AlCuNi<sub>3</sub>Y (space group P2/m)
functional: r²SCAN
elastic tensor component C<sub>11</sub>: 231 GPa
elastic tensor component C<sub>12</sub>: 98.5 GPa
elastic tensor component C<sub>13</sub>: 92.2 GPa
elastic tensor component C<sub>22</sub>: 259 GPa
elastic tensor component C<sub>23</sub>: 94.9 GPa
elastic tensor component C<sub>33</sub>: 214 GPa

S<sub>2</sub>Se<sub>2</sub>SiSr<sub>2</sub> (space group P2<sub>1</sub>/m), holes
functional: HSE06+SOC
thermopower at 600 K for a doping level of 1e+18 cm⁻³: 575 uV/K
thermopower at 600 K for a doping level of 1e+19 cm⁻³: 378 uV/K
thermopower at 600 K for a doping level of 1e+20 cm⁻³: 194 uV/K
thermopower at 600 K for a doping level of 1e+21 cm⁻³: 57 uV/K

AgTiO(PO4) (space group Pna21)
functional: r²SCAN
mean atoms-in-molecules (AIM) charge on Ag: 0.76 e
mean atoms-in-molecules (AIM) charge on Ti: 2.39 e
mean atoms-in-molecules (AIM) charge on P: 3.88 e
mean atoms-in-molecules (AIM) charge on O: -1.41 e

RhTa<sub>2</sub>Zr<sub>2</sub> (space group I4/mmm)
functional: r²SCAN
lightness (L*): 80
a*: 2
yellowness (b*): 1
chroma (C*<sub>ab</sub>): 2

Br<sub>8</sub>Ga<sub>2</sub>Mn (space group C2/m)
functional: r²SCAN+U+rVV10
average Bader volume of Mn: 12.4 Å^3
average Bader volume of Ga: 12.6 Å^3
average Bader volume of Br: 37.3 Å^3

Ag<sub>2</sub>CdCl<sub>8</sub>Tl (space group P2/m)
functional: r²SCAN+rVV10
ΔE<sub>f</sub>: -0.92 eV atom⁻¹

NiP<sub>2</sub>S<sub>6</sub> (space group C2)
functional: r²SCAN+rVV10
hole density-of-states effective mass: 3.8 m_0
VB effective density of states at 300 K: 1.8e+20 cm⁻³
energy offset between the first and second valence bands: 0.14 eV

Zr2FeCo (space group P4/mmm)
functional: r²SCAN
reflectivity (450 nm): 48 %
reflectivity (550 nm): 51 %
reflectivity (633 nm): 53 %
reflectivity (650 nm): 52 %

C<sub>13</sub>H<sub>16</sub>N<sub>2</sub>O<sub>3</sub>Pd (space group P-1)
functional: r²SCAN+rVV10
energy above hull (E<sub>hull</sub>): 173 meV/atom
energy of cohesion: 4.80 eV atom⁻¹
mass density: 1.87 g/cc

Cu<sub>4</sub>In<sub>2</sub>MgSc (space group P4/mmm)
functional: r²SCAN
principal EFG component V<sub>zz</sub> at the Sc site: -0.41 ×10²¹ V/m²
electric field gradient asymmetry η at the scandium nucleus: 0.00
magnitude of e²qQ/h at the Sc site: 2.17 MHz
highest Sc NQR frequency: 0.465 MHz
principal EFG component V<sub>zz</sub> at the Mg site: 0.17 ×10²¹ V/m²
electric field gradient asymmetry η at the magnesium nucleus: 0.00

ω-zirconium, (10-11)-oriented surface, top layer Zr, then Zr and Zr
functional: r²SCAN
electron work function: 3.78 eV
lab value: Zr (hcp, P63/mmc): work function = 4.1 eV (298.15 K)

SrPt2In (space group R-3m)
functional: r²SCAN
first-neighbor distance r(Pt–In): 2.71 Å
first-neighbor distance r(Sr–Pt): 3.09 Å

FeHfSb (space group P6<sub>3</sub>mc)
functional: TM
total magnetic moment per atom: 0.32 μ_B/atom

NiScSn<sub>2</sub> (space group Cmcm)
functional: r²SCAN
calculated band gap: 0.00 eV

Au<sub>6</sub>Si<sub>3</sub>Sr<sub>2</sub> (space group P-62m)
functional: r²SCAN
first-neighbor distance r(Au–Si): 2.45 Å
first-neighbor distance r(Sr–Au): 3.15 Å

ScSi on 6H-SiC (0001)
functional: r²SCAN with HSE06 band edges
remark: this method failed its lab check
E<sub>c</sub> − E<sub>F</sub> at the interface: 0.90 eV
E<sub>F</sub> − E<sub>v</sub> at the interface: 2.01 eV

O<sub>19</sub>Ta<sub>6</sub>Te<sub>2</sub> (space group P6<sub>3</sub>/m)
functional: r²SCAN+rVV10
energy above hull (E<sub>hull</sub>): 0.0 meV/atom
energy of cohesion: 6.74 eV atom⁻¹
mass density: 7.90 g/cc
ΔE<sub>f</sub> with SOC: -2.685 eV atom⁻¹

Ga<sub>5</sub>Mn (space group I4/mcm)
functional: r²SCAN
mass density: 6.62 g/cc

Mo2N (space group I41/amd)
functional: r²SCAN
reflectivity (450 nm): 57 %
reflectivity (550 nm): 58 %
reflectivity (633 nm): 53 %
reflectivity (650 nm): 53 %

Ir<sub>2</sub>O<sub>7</sub>Sr<sub>2</sub> (space group Fd-3m)
functional: r²SCAN
400–700 nm absorption cross section per volume of a sphere in water in the small-particle limit: 12 μm²/μm³
700–1350 nm absorption cross section per volume of a sphere in water in the small-particle limit: 32 μm²/μm³

Cu4MnNiGe2S8 (space group Amm2)
functional: PBEsol+DMFT
largest long-lived d-shell local moment in the paramagnetic state: 4.347 μB
largest equal-time local magnetic moment of any d shell: 4.407 μB

PbFCl-type bismuth oxybromide, electrons
functional: HSE06+SOC
peak relaxation-time-normalized power factor at 300 K with S at least 100 μV K⁻¹ in absolute value: 4.1 ×10¹⁰ W/(m K² s)

GeO<sub>4</sub>Ti (space group I4<sub>1</sub>/amd)
functional: MS2
remark: doubtful: it includes the strain energy of another functional's geometry
ΔE<sub>f</sub>: -2.31 eV atom⁻¹

9R-zinc sulfide
functional: CHGNet 0.3.0 (machine-learned potential)
V/N: 20.3 Å³ per atom
lab value: ZnS (P63mc): volume = 19.81 Å³/atom (diffraction)

In<sub>4</sub>IrZn (space group I4/mcm)
functional: r²SCAN
Ir-5d N(E<sub>F</sub>) per eV per Ir atom: 0.42
Zn-3d N(E<sub>F</sub>) per eV per Zn atom: 0.014
In-5s N(E<sub>F</sub>) per eV per In atom: 0.11
In-5p N(E<sub>F</sub>) per eV per In atom: 0.33

Ga<sub>2</sub>Mn (space group P4/mmm)
functional: GGA-PBEsol
isotropic aggregate V<sub>P</sub>: 5.471 km/s
aggregate shear-wave velocity V<sub>S</sub>: 3.218 km/s
Debye temperature from elastic constants: 427.4 K

O<sub>7</sub>Pb<sub>2</sub>Pu<sub>2</sub> (space group Cm)
functional: r²SCAN+U
depth of the other spin channel's band edge below the valence band maximum: 0.00 eV
fully spin-polarised energy range at the bottom of the conduction band: 1.31 eV

LaN<sub>4</sub>Ta<sub>5</sub> (space group Cmcm)
functional: r²SCAN
mass density: 13.19 g/cc
energy of cohesion: 7.44 eV atom⁻¹
density of states at the Fermi level: 0.37 per eV per atom

NiPd<sub>5</sub> (space group C2/m), j: 0.0, double counting: fixed, bands: pbesol, kelvin: 600
functional: PBEsol+DMFT at 600 K with J = 0 eV and a fixed double counting
magnetic-ion contribution to the states at the poorer edge of the DMFT gap (0 if there is no gap or a wide band sets it): 0.00 %

CuPt-type As<sub>2</sub>GaIn, at 600 K
functional: r²SCAN+rVV10
median mean free path of heat-carrying phonons: 65 nm
thermal-conductivity-weighted median phonon group velocity: 2.3 km/s
median relaxation time of heat-carrying phonons: 32 ps

IrLiMnO<sub>6</sub> (space group P-31c)
functional: PET-OMat-S (machine-learned potential)
bulk modulus: 57 GPa

GeSn<sub>2</sub>Ti<sub>3</sub>Zr<sub>3</sub> (space group P-62m)
functional: PBEsol+DMFT
calculated band gap: 0.00 eV